Computed values

YTi2Co2 (I4/mmm, no. 139) by PBEsol+DMFT → Sommerfeld coefficient γ 11.165 mJ/(mol K²)
Ta7Fe6 (R-3m, no. 166) by PBEsol+DMFT → Sommerfeld coefficient γ 84.46 mJ/(mol K²)
TaMoS2Se2 (R3m, no. 160) by PBEsol+DMFT → Sommerfeld coefficient γ 6.744 mJ/(mol K²)
Ni5Cu3 (Cmmm, no. 65) by PBEsol+DMFT → Sommerfeld coefficient γ 72.944 mJ/(mol K²)
V2NiPt3Si6 (Fmm2) by PBEsol+DMFT → Sommerfeld coefficient γ 35.41 mJ/(mol K²)
MgNiGa (I4mm, no. 107) by PBEsol+DMFT → Sommerfeld coefficient γ 2.748 mJ/(mol K²)
CoSn4 (P4/nbm), (100) surface, 12.4 Å film by PBEsol+DMFT → Sommerfeld coefficient γ 7.590 mJ/(mol K²)
orthorhombic ruthenium diboride (RuB2), biaxially strained by +0.5% in the (100) plane by PBEsol+DMFT → Sommerfeld coefficient γ 1.452 mJ/(mol K²) [measured: RuB2 (Pmmn): Sommerfeld coefficient = 1.65 mJ/(mol K²) (from 0.085 to 3 K, from the heat capacity, on a polycrystal)]
VFeCoGe (F-43m, no. 216), cell parameters taken from VFeCoSi by PBEsol+DMFT → Sommerfeld coefficient γ 42.12 mJ/(mol K²)
MnCo3 (P6_3/mmc, no. 194) by PBEsol+DMFT → Sommerfeld coefficient γ 34.516 mJ/(mol K²)
RhZn2Ga (P63/mmc) by PBEsol+DMFT → Sommerfeld coefficient γ 4.296 mJ/(mol K²)
RuPt (P4/mmm, no. 123) by PBEsol+DMFT → Sommerfeld coefficient γ 7.428 mJ/(mol K²)
CaRu2BPb2 (P4/mmm, no. 123) by PBEsol+DMFT → Sommerfeld coefficient γ 5.832 mJ/(mol K²)
Hf4V2CN (P-3m1, no. 164) by PBEsol+DMFT → Sommerfeld coefficient γ 51.184 mJ/(mol K²)
ScRuCo2C (P4/mmm, no. 123), +2% biaxial strain in (001), no Poisson relaxation by PBEsol+DMFT → Sommerfeld coefficient γ 18.125 mJ/(mol K²)
V8O (P4_2/mnm, no. 136) by PBEsol+DMFT → Sommerfeld coefficient γ 21.915 mJ/(mol K²)
YNi4Sn (Cmmm, no. 65) by PBEsol+DMFT → Sommerfeld coefficient γ 15.948 mJ/(mol K²)
YNiZn4 (P-6m2, no. 187) by PBEsol+DMFT → Sommerfeld coefficient γ 8.184 mJ/(mol K²)
IrNiPd4 (Amm2, no. 38), biaxially strained by -1.5% in the (001) plane by PBEsol+DMFT → Sommerfeld coefficient γ 22.836 mJ/(mol K²)
Co2Al3 (P-3m1), +2% biaxial strain in the (11-20) plane by PBEsol+DMFT → Sommerfeld coefficient γ 14.255 mJ/(mol K²)
CrB-type NbB (Cmcm), +4.5% shear strain between [001] and [010] by PBEsol+DMFT → Sommerfeld coefficient γ 1.276 mJ/(mol K²) [measured: unstrained NbB (Cmcm): Sommerfeld coefficient = 1.39 mJ/(mol K²) (traces of Nb3B2)]
Mg2Sc3TiC2Sn2 (Fmmm, no. 69) by PBEsol+DMFT → Sommerfeld coefficient γ 9.20 mJ/(mol K²)
PbMn2N3 (Cmcm, no. 63) by PBEsol+DMFT → Sommerfeld coefficient γ 9.654 mJ/(mol K²)
CuSiSO2 (Pmc21), at 1 GPa by PBEsol+DMFT → Sommerfeld coefficient γ 3.520 mJ/(mol K²)
PdAuSn (F-43m) by PBEsol+DMFT → Sommerfeld coefficient γ 3.165 mJ/(mol K²)
Sc3IrRuTl (I4/mmm, no. 139) by PBEsol+DMFT → Sommerfeld coefficient γ 5.406 mJ/(mol K²)
Ti2Cu3Al (Cmmm) by PBEsol+DMFT → Sommerfeld coefficient γ 24.954 mJ/(mol K²)
YRhIn2 (Cmcm) by PBEsol+DMFT → Sommerfeld coefficient γ 6.704 mJ/(mol K²)
Hf2FeIn (P4/mmm, no. 123) by PBEsol+DMFT → Sommerfeld coefficient γ 18.192 mJ/(mol K²)
Fe6CN2 (P-31m, no. 162), P = 15 GPa by PBEsol+DMFT → Sommerfeld coefficient γ 63.864 mJ/(mol K²)
Co2NiPt3Cu6 (C2/m) by PBEsol+DMFT → Sommerfeld coefficient γ 186.6 mJ/(mol K²)
Hf3Mn2Ir (P4/mmm, no. 123) by PBEsol+DMFT → Sommerfeld coefficient γ 20.790 mJ/(mol K²)